crystal; space group; theory; remark; top zone-centre optical mode [cm-1]; experimental value
K2PtC2; P-3m1; DFT-PBEsol; without LO-TO splitting; 1795; highest zone-centre phonon 1840 cm⁻¹ (powder, Raman)
NaCl-type CsH; -; DFT-PBE; without LO-TO splitting; 352; -
LiBSnO4; I-4, tetragonal; PET-OMat-S (machine-learned potential); without LO-TO splitting; 887; -
Na3VO4; I-42m; DFT-r2SCAN; without LO-TO splitting; 830; -
rock-salt KBr; -; DFT-PBE; without LO-TO splitting; 101; KBr (Fm-3m): highest zone-centre phonon 115 cm⁻¹ (film, far-infrared transmission)
full-Heusler LiIrGa2; -; DFT-PBEsol; without LO-TO splitting; 384; -
HfNbC2; R-3m; DFT-r2SCAN; without LO-TO splitting; 700; -
LiCaBr3; Imm2; DFT-r2SCAN; without LO-TO splitting; 244; -